Simulation summary

r2SCAN meta-GGA predicts that triclinic GaPOS3 in #1 (remark: signs depend on the cell's orientation) has a d13 (SHG) of -2.82 pm/V, a d11 (SHG) of -2.15 pm/V, a d16 (SHG) of 0.56 pm/V and a d33 (SHG) of 0.46 pm/V. HSE06 hybrid DFT gives trigonal Rb2LiRhBr6 in #164 a calculated minimum direct band gap of 2.89 eV and a bandgap calculated with spin–orbit coupling (SOC) of 2.79 eV. r²SCAN+SOC predicts that holes in MgAlBO4 in Pnma has a Seebeck coefficient S at T = 600 K and doping concentration 1e+18 cm⁻³ of 779 uV/K, a Seebeck coefficient S at T = 600 K and doping concentration 1e+19 cm⁻³ of 581 uV/K, a Seebeck coefficient S at T = 600 K and doping concentration 1e+20 cm⁻³ of 383 uV/K and a Seebeck coefficient S at T = 600 K and doping concentration 1e+21 cm⁻³ of 190 uV/K. DFT (PBEsol) gives MnP-type tungsten monophosphide in #62 an electrical resistivity at 300 K of 34.7 μΩ-cm. In the lab, WP (Pnma) shows a resistivity of 40 μΩ cm (orthorhombic MnP-type (B31), single crystal, 295 K, four-probe resistivity). PET-OMAD-S (machine-learned potential) gives pyrite-type silicon(IV) oxide (at 6 GPa) (remark: without LO-TO splitting) a highest Γ-point phonon frequency of 821 cm-1. Experiment gives SiO2 (P42/mnm) at ambient pressure a highest zone-centre phonon of 966.2 cm⁻¹ (Raman). r2SCAN meta-GGA gives scheelite-type NaLaMo2O8 in #82 a V_zz(Na) of -0.33 ×10²¹ V/m², a η_Q(Na) of 0.00, an abs(C_Q) for Na of 0.821 MHz, a highest zero-field quadrupole resonance frequency of the Na nuclei of 0.411 MHz, a V_zz(La) of -7.51 ×10²¹ V/m² and a η_Q(La) of 0.00. r²SCAN+rVV10 gives monoclinic C12H2Cl2N8O14 in #14 a calculated electronic band gap of 1.97 eV. HSE06+BSE predicts that orthorhombic SrO3 in #41 (+1.5% shear, axes [100] and [010]) has a binding energy E_b of the lowest-energy direct exciton of 2.556 eV. MS-PBEl predicts that monoclinic Ag2AuSb4 in #12 has an electronic density of states near the Fermi level (within about 0.2 eV) of 0.474 states/eV per atom. r2SCAN meta-GGA gives monoclinic Ti4Ta2C5(10-1) in #12 an E_vac − E_F of 3.76 eV. DFT (PBEsol) predicts that rhombohedral Ti8Mo3Ge4C9 in #166 has a formation enthalpy of -0.63 eV per atom. r²SCAN+rVV10 gives monoclinic MoTaO4 in #10 a magnetic moment of 0.50 μB per atom.